compound  symmetry  system  functional  remark  result  experiment
In2O6BrCl  R3m  -  rSCAN  doubtful: it includes the strain energy of another functional's geometry  formation energy per atom -0.21 eV/atom  -
tetragonal CoNiRh2  No. 123  -  r²SCAN  -  formation energy per atom 0.00 eV/atom  -
orthorhombic Sr2Mg3O5  No. 71  -  HISS  -  mean atomic volume 12.7 Å^3/atom  -
tetragonal FeRh2Ir  No. 119  -  r²SCAN + SOC  -  m_orb(Ir) for M ∥ b -0.016 μB  -
trigonal copper(I) phosphate  No. 164  -  r²SCAN + SOC  The undoped crystal's own electrons and holes change the coefficient by 10 μV/K or more up to 10¹⁹ per cm³ at 600 K and up to 10²⁰ at 900 K, and the second set's often at heavier doping and lower temperature too. Those values, of which some even have their sign reversed, hang on the gap, and on giving electrons and holes the same relaxation time. r2SCAN usually makes a gap too narrow. HSE06 gives these bands a gap of 1.96 eV  electrical conductivity per relaxation time σ/τ of the undoped material at 600 K 0.019 ×10¹⁸ per Ω m s; electrical conductivity per relaxation time σ/τ of the undoped material at 900 K 0.32 ×10¹⁸ per Ω m s  -
monoclinic Sr2ScSbO6  No. 12  -  HSE  -  theoretical VBM–CBM gap 5.68 eV  -
orthorhombic copper zinc germanium sulfide  No. 40  fixed Cu2ZnSnS4 cell  GGA-PBEsol  -  theoretical VBM–CBM gap 0.00 eV  unstrained Cu2ZnGeS4 (wurtz-stannite, Pmn21): band gap = 2.14 eV (indirect, E parallel to b, extrapolated to 0 K, polarised optical absorption)
tetragonal SrAu2Ge2  No. 139  -  optPBE-vdW  -  mean atomic volume 23.1 Å^3/atom  volume = 21.05 Å³/atom (diffraction)